DFT results

Compound & Symmetry & Case & Functional & Remark & Result & measured \\
\hline
Ag$_2$Pd$_4$Ni & #65 & - & r²SCAN & - & DOS at E$_F$ 0.55 per eV per atom & - \\
Mg$_3$CaGeN$_4$ & #8 & $\mathrm{Al_{Mg}}$, Wyck. 2a, frac. coords. 0.79 0 0.15 & HSE06 & - & charge-state transition level (+/0) referenced to the VBM 2.30 eV; charge-state transition level (+/0) under the CBM 0.02 eV & - \\
ordered Mg$_{0.5}$Cd$_{0.5}$Te & #31 & - & r2SCAN+rVV10 & - & spontaneous electric polarisation (P$_s$) 44.0 μC/cm²; ferroelectric switching barrier (upper bound) 118 meV per atom; upper bound to the double-well depth of the polar distortion 118 meV per atom; upper limit of the intrinsic coercive field 29.4 MV/cm; energy of the nonpolar reference structure relative to the polar phase 118 meV per atom & - \\
In$_2$Se$_2$S & #109 & $\mathrm{Ho_{In}}$ & r2SCAN+rVV10 with HSE06 band edges & - & zero-phonon transition energy for hole capture by the q = -2 defect 1.79 eV; Franck–Condon shift for hole capture at charge -2 0.64 eV; average phonon energy ⟨ħω⟩ for hole trapping at a defect of charge -2 14 meV; S (Huang–Rhys, lower bound) for h⁺ capture at q = -2 44.7; ΔE$_b$ (classical, nonradiative hole capture, q = -2) 0.51 eV; peak emission energy E$_{em}$ for hole capture at charge -2 (if radiative) 1.15 eV & - \\
BiZn$_2$Au$_{10}$ & #69 & - & r²SCAN & - & plasma energy ħω_p 5.12 eV; rms band velocity at the Fermi level 7.66 ×10⁵ m/s; bulk resistivity × electron mean free path 15.3 ×10⁻¹⁶ Ω m²; minimum plasma frequency 4.49 eV; largest principal value of ω$_p$ 5.84 eV; product of resistivity and electron mean free path along the most favourable axis 12.3 ×10⁻¹⁶ Ω m² & - \\
La3P2O & Immm & - & r²SCAN & - & ΔE$_f$ -2.15 eV atom⁻¹ & - \\
Sn$_2$CuNiLa & #129 & - & r²SCAN & metallic, and in good metals electrons carry most of the heat & Pugh's ratio B/G 2.60; longitudinal wave speed c$_L$ 4.23 km s⁻¹; transverse acoustic velocity 2.13 km s⁻¹; Debye sound velocity v$_D$ 2.39 km s⁻¹; T$_D$ 259 K; lower limit of lattice thermal conductivity 0.62 W/m·K & - \\
InBa$_3$B$_9$O$_{18}$ & #176 & - & r²SCAN & - & m$_e$* in the ab plane 0.77 m₀; electron effective mass m$_e$* along the c direction 0.51 m₀ & - \\
double perovskite WMgBa$_2$O$_6$ & - & - & PBE+D3 & - & ε(0) 22.1 & static permittivity 19 (complex perovskite, at microwave frequency) \\
Sc$_3$Sb$_2$O$_2$ & #12 & 121Sb Mössbauer spectrum & r²SCAN & - & isomer shift (IS) at the Sb site relative to InSb -0.01 mm/s; signed quadrupole coupling constant (QCC) of Sb -11.95 mm/s; main component V$_{zz}$ of the EFG tensor at Sb 27.3 ×10²¹ V/m²; asymmetry parameter η of the Sb EFG tensor 0.48 & - \\
HfSnS4 & Pnc2 & - & rSCAN & - & cell volume per atom 22.1 Å³ per atom & - \\
Zr$_2$CI$_2$ & #166 & - & the bands' velocities (r2SCAN, with PBEsol's spin-orbit correction) & - & bare plasma frequency from the r2SCAN functional, after any correction for spin-orbit effects 1.68 eV & - \\
Cs2Na2HfTe4 & C222 & - & rev-vdW-DF2 & - & harmonic average of the effective mass of holes over crystal directions 0.865 m₀ & - \\
NbAu2 & P6/mmm & at 12 GPa & vdW-DF-cx & - & minimum optical phonon frequency ω$_{min}$ at the Γ point (imaginary modes negative) 57.29 cm⁻¹ & - \\
In$_2$Mg$_2$Sr$_2$Ba & #166 & - & r²SCAN & - & Mg–In nearest-neighbor distance 3.03 Å; Sr–In nearest-neighbor distance 3.40 Å; Ba–Mg nearest-neighbor distance 3.84 Å & - \\
Bi$_2$Ba$_4$O & #107 & $\mathrm{O_{Bi}}$, Wyck. 2a, frac. coords. 0 0 0.53 & r2SCAN+rVV10 with HSE06 band edges & - & charge-state transition level (+/0) referenced to the VBM 0.99 eV & - \\
Magnéli phase Ti6O11 & P-1 & - & r2SCAN+U & - & Pugh's ratio B/G 2.12; longitudinal wave speed c$_L$ 8.73 km s⁻¹; transverse acoustic velocity 4.70 km s⁻¹; Debye sound velocity v$_D$ 5.24 km s⁻¹; T$_D$ 710 K; lower limit of lattice thermal conductivity 2.1 W/m·K & - \\
PdCoZnO$_4$ (110) surface & #74 & outermost layer CoPdO$_4$, subsurface Zn, from the bulk band edges & HSE06 & - & surface electron affinity χ 5.13 eV & - \\
Sr$_2$P$_7$Cl & #15 & - & r2SCAN+rVV10 shifted to the HSE06 gap & - & theoretical E$_{onset}$ − E$_g$ 0.05 eV; threshold energy for direct absorption of 10 per micrometer 2.93 eV; coefficient of direct absorption for 589 nm light 0.00 per μm; ideal PCE at 0.5 μm absorber thickness (direct transitions only) 8.8 % & - \\
InNb$_3$ & #65 & - & PBEsol & - & cell volume per atom 18.4 Å³ per atom & InNb3 (Pm-3n): volume 18.64 Å³/atom (diffraction) \\
CrCaF$_6$ (01$\bar{1}$2) surface & #148 & outermost layer F, subsurface 2 F & r2SCAN+U & - & surface energy per unit area 0.31 J/m2 & - \\
Mo$_2$AlNaO$_8$ & #15 & - & r²SCAN & - & per-axis rms displacement of Na atoms from equilibrium at 298 K 0.147 Å; per-axis rms displacement of Al atoms from equilibrium at 298 K 0.086 Å; per-axis rms displacement of Mo atoms from equilibrium at 298 K 0.086 Å; per-axis rms displacement of O atoms from equilibrium at 298 K 0.120 Å & - \\
Zn$_2$Ba$_2$As$_2$O & #12 & - & r2SCAN shifted to the HSE06 gap & - & refractive index at 589 nm for light polarized almost perpendicular to the bc plane 3.07; principal refractive index at 589 nm (axis inclined 6° to c) 3.41; refractive index n along [010] at λ = 589 nm 3.53 & - \\
ordered Hg$_{0.5}$Zn$_{0.5}$Te$_{0.75}$Se$_{0.25}$ & #5 & - & r2SCAN+rVV10 & - & cell volume per atom 29.7 Å³ per atom & - \\
GaLa$_4$SbN & #63 & - & r2SCAN+rVV10 & - & interband contribution to ε$_2$ at 0.5 eV 37; interband contribution to ε$_2$ at 0.75 eV 31; interband contribution to ε$_2$ at 1 eV 22; interband contribution to ε$_2$ at 1.25 eV 19; interband contribution to ε$_2$ at 1.5 eV 15; interband contribution to ε$_2$ at 2 eV 12 & - \\
Ge$_3$N$_4$ & #220 & - & r²SCAN & signs depend on the cell's orientation & clamped-ion electro-optic coefficient r$_{41}$ -1.01 pm/V & - \\
Al$_2$In$_3$NP$_4$ & #8 & $\mathrm{Fe_{Al}}$ (next to 4 P), substitution level 1/6 & r²SCAN & - & a-axis length 6.787 Å; lattice parameter b 3.917 Å; unit-cell edge length c 16.16 Å; mean distance between the dopant and its 4 nearest neighbours 2.346 Å; volume change per atom -0.263 % & - \\
ZnNi$_4$Ca$_2$Ge$_3$ & #115 & - & r²SCAN & - & bulk modulus 106 GPa & - \\
Cd6InSb4I3 & I-4m2 & - & r2SCAN+rVV10 & - & bulk modulus 32 GPa & - \\
ordered W$_{0.5}$Mo$_{0.5}$S$_2$ & #187 & $\mathrm{Co_{W}}$, at the allowed chemical potentials that minimize its formation energy & r2SCAN+rVV10 with HSE06 band edges & - & defect formation enthalpy with the Fermi energy at midgap 2.59 eV & - \\
YAgTe2 & P-421m & interstitial H, in the growth that favours it most & r2SCAN+rVV10 with HSE06 band edges & - & formation energy (charge +1, Fermi level at VBM) 1.32 eV; formation energy (charge 0, Fermi level at VBM) 2.09 eV; formation energy (charge -1, Fermi level at VBM) 2.64 eV & - \\
TeO2 & C2/c & Cr on Te's site & r2SCAN+rVV10 with HSE06 band edges & - & charge-state transition level (+/0) referenced to the VBM 0.65 eV; charge-state transition level (+/0) under the CBM 3.12 eV; charge-state transition level (0/-) referenced to the VBM 1.54 eV; charge-state transition level (0/-) under the CBM 2.23 eV; charge-state transition level (-/3-) referenced to the VBM 3.46 eV; charge-state transition level (-/3-) under the CBM 0.31 eV & - \\